Simulation summary

formula, symmetry, system, method, remark, result, experiment
HgP2, Pna21, "substitutional Se on the P site, site 4a at 0.01 0.73 0.15", r2SCAN with HSE06 band edges, -, (+/-) CTL above the VBM 1.41 eV; (+/-) CTL below the CBM 0.51 eV, -
InZn3CuS5, P1, -, r2SCAN, signs depend on the cell's orientation, piezoelectric coefficient d31 0.0 pC/N; piezoelectric coefficient d32 0.1 pC/N; piezoelectric coefficient d33 -0.1 pC/N; piezoelectric coefficient d34 0.1 pC/N; piezoelectric coefficient d35 -4.4 pC/N; piezoelectric coefficient d36 0.0 pC/N, -
HgTe, F-43m, -, r2SCAN+rVV10, -, V/N 35 Å^3/atom, volume = 34.01 Å³/atom (diffraction)
Al4PtGdGe2, C2/m, -, HSE06, -, mean density of states in a window of roughly ±0.4 eV centred on EF 0.166 states/eV per atom; spin polarization near the Fermi level 9.71 %; max. atomic spin moment ms 7.102 Bohr magnetons, -
ordered NiPSe1.5S1.5, P1, at 300 K, r2SCAN+rVV10, -, κ_lat (a axis) 9.6 W/(m K); κ_lat (b axis) 9.2 W/(m K); lattice part of the thermal conductivity along c 2.3 W/(m K), -
tetragonal dichromium boride, -, -, r2SCAN, -, V/N 9 Å^3/atom, volume = 9.67 Å³/atom (diffraction)
Hf2C, R-3m, -, r2SCAN, -, G-modulus 55.1 GPa; elastic modulus 146 GPa, -
In3AgIrTi3, P-6, -, BEEF-vdW, -, V/N 19 Å^3/atom, -
iodine dioxide fluoride (IO2F), Cc, -, DD-RSH-CAM, -, calculated energy gap 4.7 eV, -
Ta2CN, P4/mmm, -, r2SCAN, -, "current spin polarisation (positive for majority spin) 0.00 %; minimum directional plasma frequency 9.22 eV; plasma frequency maximized over polarization directions 9.47 eV; ρ × λ 5.7 10⁻¹⁶ Ω m²; best-axis resistivity scaling figure of merit ρ0 × λ 5.7 10⁻¹⁶ Ω m²; resistivity × electron MFP, worst axis 5.7 10⁻¹⁶ Ω m²", -
Eu7H12Br2, P-6, 151Eu Mössbauer effect, r2SCAN, -, average isomer shift relative to EuF3 -11.0 mm/s, -
Ni3CaSe4, R-3m, -, r2SCAN, -, calculated energy gap 0.0 eV, -
ThNa2Cl6, P42/mnm, -, r2SCAN, -, energy of the self-trapped electron level below the conduction band edge 1.89 eV; self-trapping energy of the electron polaron 0.92 eV; self-trapping energy EST of an electron polaron on a metal or metalloid atom 0.92 eV, -
VCoS3, P21/m, -, r2SCAN+rVV10, -, calculated minimum vertical gap between the valence and conduction bands 0.39 eV, -
SrBa5S6, C2/m, at 300 K, r2SCAN+rVV10, -, κ_lat (a axis) 4.9 W/(m K); κ_lat (b axis) 4.7 W/(m K); lattice part of the thermal conductivity along c 5.0 W/(m K), -
CsRbPtS2, Imm2, -, r2SCAN+rVV10, -, main component Vzz of the EFG tensor at Cs 7.85 ×10²¹ V/m²; electric field gradient asymmetry η at the cesium nucleus 0.79; Cs NQCC (absolute value) 0.651 MHz; highest Cs NQR frequency 0.130 MHz; main component Vzz of the EFG tensor at Rb 4.21 ×10²¹ V/m²; electric field gradient asymmetry η at the rubidium nucleus 0.96, -
Pt4RuSc5, P4/mmm, -, r2SCAN, -, bulk modulus 152 GPa, -
In4SiO8, C2/m, -, PBEsol, -, V/N 13 Å^3/atom, -
WLu2O6, P212121, native O interstitial, r2SCAN with HSE06 band edges, -, (2+/+) CTL above the VBM 1.24 eV; (2+/+) CTL below the CBM 3.72 eV; (+/0) CTL above the VBM 1.54 eV; (+/0) CTL below the CBM 3.43 eV; (0/2-) CTL above the VBM 2.64 eV; (0/2-) CTL below the CBM 2.32 eV, -
CuCs2F4, Cmce, -, r2SCAN+U, -, V/N 19 Å^3/atom, -
GaB4N4P, R3m, -, r2SCAN, -, lowest optical phonon frequency at Γ (imaginary shown as negative) 140.0 1/cm, -
Ca4PtZn3, Pmm2, -, r2SCAN, -, "ħω_p,a 3.9 eV; ħω_p,b 4.9 eV; Drude plasma energy ħω_p in the c direction 2.8 eV", -
HfB2H8F2, I-4, -, HSE06, -, calculated minimum vertical gap between the valence and conduction bands 4.47 eV; calculated band gap including spin-orbit coupling 4.42 eV, -
MgCuRbS2, Cmme, -, PBEsol, -, V/N 24 Å^3/atom, -